formula  space group  system  theory  remark  result  observed
rocksalt neodymium monoselenide  #225  -  r2SCAN+rVV10  -  number of 5d electrons per neodymium atom in filled states 2.3; number of 4p electrons per selenium atom in filled states 4.5; occupied Se 4p band center relative to the Fermi level -4.84 eV  -
Cd2(SeO4)(OH)2  #15  -  r²SCAN  -  conduction-band density-of-states effective mass 0.38 m_e; effective density of states in the conduction band at 300 K 5.8e+18 per cm³; gap to the next-higher conduction band 2.57 eV; mh* 1.9 m_e; hole density-of-states effective mass 2.9 m_e; hole effective density of states (Nv) at 300 K 1.2e+20 per cm³  -
RbTlRhCl6  #149  -  r2SCAN+rVV10  -  m* of holes parallel to the (001) plane 39 m_e  -
Cu2AuAl2  #12  -  r²SCAN  -  Cu 3d PDOS at EF (states/eV/Cu atom) 0.057; Au 5d PDOS at EF (states/eV/Au atom) 0.058; Al 3p PDOS at EF (states/eV/Al atom) 0.23  -
Ba2TeO5  #15  free holes  r2SCAN+SOC  The holes are so heavy that they may hop rather than move in bands, which the calculation assumes  Seebeck coefficient at 300 K and a carrier concentration of 1e+18 cm⁻³ 741 uV/K; Seebeck coefficient at 300 K and a carrier concentration of 1e+19 cm⁻³ 543 uV/K; Seebeck coefficient at 300 K and a carrier concentration of 1e+20 cm⁻³ 348 uV/K; Seebeck coefficient at 300 K and a carrier concentration of 1e+21 cm⁻³ 173 uV/K  -
Sc2Mg2Ni3  R-3m  -  r²SCAN  -  interband ε2 at 3 eV 10; interband ε2 at 5 eV 8.0  -
(NH4)2AlB5O10·4H2O  #20  -  r²SCAN  -  volume per atom 8.9 Å³ per atom  volume = 9.12 Å³/atom (293 K, diffraction)
ZrInGa2  #123  -  r²SCAN  -  unsigned quadrupole coupling constant (QCC) of In 207 MHz; highest nuclear quadrupole resonance frequency of indium 34.5 MHz; main component Vzz of the EFG tensor at Ga 7.45 ×10²¹ V/m²; asymmetry parameter η of the Ga EFG tensor 0.19; unsigned quadrupole coupling constant (QCC) of Ga 30.8 MHz; highest nuclear quadrupole resonance frequency of gallium 15.5 MHz  -
CdBr2(0001) [P6_3mc] [4H polytype]/Al2O3(0001) [R-3c] stack  -  -  r2SCAN+rVV10 with HSE06 band edges  -  valence band discontinuity ΔEv (positive if higher in CdBr2) -0.79 eV; conduction band discontinuity ΔEc (positive if higher in CdBr2) -5.10 eV  -
SrCuF4  Pnma  -  r²SCAN  -  heat of formation -3.03 eV per atom  -
LaOCl on WSi2N4  -  -  r2SCAN+rVV10 with HSE06 band edges  -  conduction band discontinuity ΔEc (positive if higher in LaOCl) 0.763 eV  -
Cu2PSe4  I-42m  -  r²SCAN  -  volume per atom 22.5 Å³ per atom  -